Computed values

compound  space group  system  functional  remark  result  measured
Nb₂N₂SO  P1̄  -  r2SCAN  -  average bond length from S to its 3 closest atoms 2.491 Å  -
silver tetrachloroaurate  C2/c  -  r²SCAN+rVV10  -  energy above the hull (EAH) 0.0 meV/atom; cohesive energy 2.61 eV per atom; crystallographic density D_x 5.15 g/cm3; formation energy per atom including spin-orbit coupling -0.582 eV per atom  -
lithium hexachlorohafnate  P3̄1c  -  r²SCAN+rVV10  -  mean Bader charge on lithium atoms 0.91 e; mean Bader charge on hafnium atoms 2.50 e; mean Bader charge on chlorine atoms -0.72 e  -
TiAl₇  P4/mmm  -  anisotropic Eliashberg theory in PBEsol  -  superconducting transition temperature from anisotropic Eliashberg theory 5.8 K  -
MnCoZn  P3m1  -  r2SCAN  -  zz component of the Mn electric-field-gradient tensor in its principal axis system 0.57 ×10²¹ V/m²; electric field gradient asymmetry η at the manganese nucleus 0.00; Mn quadrupolar coupling constant C_Q (absolute value) 4.51 MHz; highest Mn NQR frequency 1.35 MHz; zz component of the Co electric-field-gradient tensor in its principal axis system 3.67 ×10²¹ V/m²; electric field gradient asymmetry η at the cobalt nucleus 0.00  -
Ti₃NbIr₂  P4mm  -  r2SCAN  -  bulk modulus B_0 204 GPa  -
LiCa2InGe2  Pnma  -  r²SCAN + SOC  -  band gap E_g including spin-orbit coupling (r2SCAN) 0.18 eV  -
Rb₃Fe₂S₄  Pnma  -  HSE06  -  calculated energy band gap 2.5 eV  -
orthorhombic perovskite strontium tin oxide  Pnma  neutral tin vacancy defect, Sn-rich  r2SCAN  -  variation of the total magnetic moment 0.0 μB  -
GdAl₃₁O₄₈  P1  -  r2SCAN  the magnetic order is undecided  net spin moment 0.1 μB per atom  -
copper disulphide  C2/m  -  r²SCAN+rVV10  -  net spin moment 0.0 μB per atom  -
ordered In₀.₅Al₀.₅Cl₂  Pnma  -  r²SCAN+rVV10  -  atomic volume 28 A^3/atom  volume 29.78 Å³/atom (298 K, diffraction)
MgAg₆Zn₈  R3̄  -  r2SCAN  -  450 nm reflectance 74 %; 550 nm reflectance 73 %; 633 nm reflectance 79 %; 650 nm reflectance 80 %  -
Sc₂Mn₁₇C₂  C2/m  -  r2SCAN  -  Sc 3d electron count per atom (filled states) 1.9; mean energy of the filled scandium 3d states measured from the Fermi level -1.97 eV; Mn 3d electron count per atom (filled states) 5.7; mean energy of the filled manganese 3d states measured from the Fermi level -2.96 eV; C 2p electron count per atom (filled states) 3.6; mean energy of the filled carbon 2p states measured from the Fermi level -4.23 eV  -
Al₄SiO₈(201̄) surface  C2/m  O-terminated, with Al beneath  r2SCAN  -  energy of filled surface states above the top of the valence band 0.99 eV; tensile surface stress τ averaged over in-plane directions 1.3 N/m  -
TiNbNi₂Si₄  P4mm  -  r2SCAN  -  Ti 3d electron count per atom (filled states) 3.1; mean energy of the filled titanium 3d states measured from the Fermi level -2.03 eV; Nb 4d electron count per atom (filled states) 4.6; mean energy of the filled niobium 4d states measured from the Fermi level -2.75 eV; Ni 3d electron count per atom (filled states) 8.8; mean energy of the filled nickel 3d states measured from the Fermi level -2.62 eV  -
BeHfTe  Cmcm  -  r2SCAN  -  crystallographic density D_x 8.43 g/cm3; E_hull (compound itself excluded from the hull) -35 meV/atom; cohesive energy 4.82 eV per atom; DOS at E_F 0.23 per eV per atom  -
CoAs₂Te₂O₁₀  P1̄  -  r²SCAN+U  -  absolute value of the spin moment μ_S at the Co site (SOC included) 2.59 μB  -
La₁₂Co₆Zn  Im3̄  -  r2SCAN  -  plasma frequency 1.94 eV; Fermi-surface rms average of v_F 2.14 ×10⁵ m/s; product of electrical resistivity ρ and carrier mean free path λ 31.4 ×10⁻¹⁶ Ω m²; degree of transport spin polarisation 1 %  -
SrSn₂Te₃  P3̄m1  -  PET-OMat-S (machine-learned potential)  without LO-TO splitting  highest-frequency Γ mode without LO–TO splitting 133 cm⁻¹  -
MgHg₂Se₃  Imm2  holes  HSE06 + SOC  -  Seebeck coefficient S at room temperature and doping concentration 1e+18 cm⁻³ 469 uV/K; Seebeck coefficient S at room temperature and doping concentration 1e+19 cm⁻³ 281 uV/K; Seebeck coefficient S at room temperature and doping concentration 1e+20 cm⁻³ 135 uV/K; Seebeck coefficient S at room temperature and doping concentration 1e+21 cm⁻³ 49 uV/K  -
Ta2MnCo3  R-3m  -  r²SCAN + SOC  -  m_L(Ta) with spins along the c direction -0.032 μB; m_L(Mn) with spins along the c direction 0.024 μB; m_L(Co) with spins along the c direction 0.045 μB; orbital moment of Co for a-axis magnetisation 0.066 μB  -
bismuth orthoborate  P2₁/c  lead-on-bismuth substitution  r²SCAN with HSE06 band edges  -  no. of unpaired e⁻ (charge +1) 0.00; no. of unpaired e⁻ (charge 0) 1; no. of unpaired e⁻ (charge -1) 0.00  -
clinopyroxene magnesium metagermanate  C2/c  oxygen vacancy defect, site 8f at 0.12 0.26 0.12, in the growth that favours it most  r²SCAN with HSE06 band edges  further charges may be stable  ΔE_f(q = +2) with the Fermi energy at the VBM -2.56 eV; ΔE_f(q = +1) with the Fermi energy at the VBM -0.79 eV; ΔE_f(q = 0) with the Fermi energy at the VBM 0.85 eV  -
Al₅P₂SbAs₂  C2  -  GFN1-xTB (tight binding)  -  bulk modulus B_0 70 GPa  -
Ti₂Sn₃S₇Se₃  P3m1  +1.5% uniaxial strain along [11-20], other dimensions held  r²SCAN+D3(BJ)  without LO-TO splitting  highest-frequency Γ mode without LO–TO splitting 367 cm⁻¹  -
C₄H₁₂CaO₁₀  P1̄  -  r²SCAN+rVV10  -  H 1s electron count per atom (filled states) 0.4; occupied H 1s band center relative to the valence band maximum -6.53 eV; C 2p electron count per atom (filled states) 2.2; occupied C 2p band center relative to the valence band maximum -5.67 eV; O 2p electron count per atom (filled states) 4.9; occupied O 2p band center relative to the valence band maximum -3.52 eV  -
R32 Ni3Se2(01-12) on P-421m BaTe3(100)  -  -  r²SCAN+rVV10  this method failed a lab check: work of separation  W_sep 0.793 J/m2  -
Ac₃ScP₂N₆  P3̄m1  -  r2SCAN  -  mean Bader charge on scandium atoms 1.94 e; mean Bader charge on actinium atoms 2.06 e; mean Bader charge on phosphorus atoms 2.03 e; mean Bader charge on nitrogen atoms -2.03 e  -
silicon lanthanum oxynitride glass (Si₀.₈₃La₀.₁₇O₀.₅₅₅N₀.₉₀₆)  -  -  r²SCAN+rVV10  a learned potential made the glass  dens. 3.652 g/cm3; Young's modulus 152 GPa; mean coordination of the cations 4.53; mean bond length ⟨d⟩ 1.949 Å; per-atom formation energy -1.89 eV per atom  -
amorphous Ge36S50Te14  -  -  r²SCAN+rVV10  a learned potential made the glass  mass density ρ_m 3.52 g/cm3  -
Ca₂BiH  P4/nmm  -  r2SCAN  -  maximum phonon frequency 1019 cm⁻¹; ω_LO,max at Γ 1018 cm⁻¹; centroid of the phonon DOS 297 cm⁻¹; Debye temperature from the mean lattice vibrational frequency 570 K; max. phononic bandgap width 431 cm⁻¹; zero-point energy (ZPE) 55.2 meV/atom  -